IrPb (P63/mmc) | PBEsol | electronic DOS in a window of about ±0.2 eV centered on the Fermi energy: 0.489 states/eV per atom | average Fermi velocity: 6.164 10⁵ m/s | Hill shear modulus: 49.64 GPa | VRH Young's modulus: 133.9 GPa | c11: 175.7 GPa | c12: 117.5 GPa
Au3SnBi2 (I4/mmm) | HSE12s | electronic DOS in a window of about ±0.2 eV centered on the Fermi energy: 0.413 states/eV per atom
Ti3Mn (Immm) | HSE06 | electronic DOS in a window of about ±0.2 eV centered on the Fermi energy: 0.447 states/eV per atom | average Fermi velocity: 4.246 10⁵ m/s
Ta2VMnCo2 (C2/m) | r2SCAN (remark: doubtful) | electronic DOS in a window of about ±0.2 eV centered on the Fermi energy: 0.880 states/eV per atom | spin polarization P close to the Fermi level: -1.38 % | largest atomic spin magnetic moment: 2.312 μ_B
TaWSi2C4 (P3m1) | BLYP | electronic DOS in a window of about ±0.2 eV centered on the Fermi energy: 0.354 states/eV per atom
BaNiBr6 (R-3m) | LAK | electronic DOS in a window of about ±0.2 eV centered on the Fermi energy: 0.216 states/eV per atom
gamma′-Ni3Al, (001) biaxial strain, ε = +1% | HSE06 | electronic DOS in a window of about ±0.2 eV centered on the Fermi energy: 0.217 states/eV per atom | spin polarization P close to the Fermi level: 17.63 % | largest atomic spin magnetic moment: 0.575 μ_B; vs measured: unstrained Ni3Al (cubic Cu3Au type (L1_2), Pm-3m): ordered moment 0.075 μB (for Ni, magnetisation)
ZrTl2Ga (I4/mmm) | SCAN | electronic DOS in a window of about ±0.2 eV centered on the Fermi energy: 0.314 states/eV per atom | average Fermi velocity: 7.488 10⁵ m/s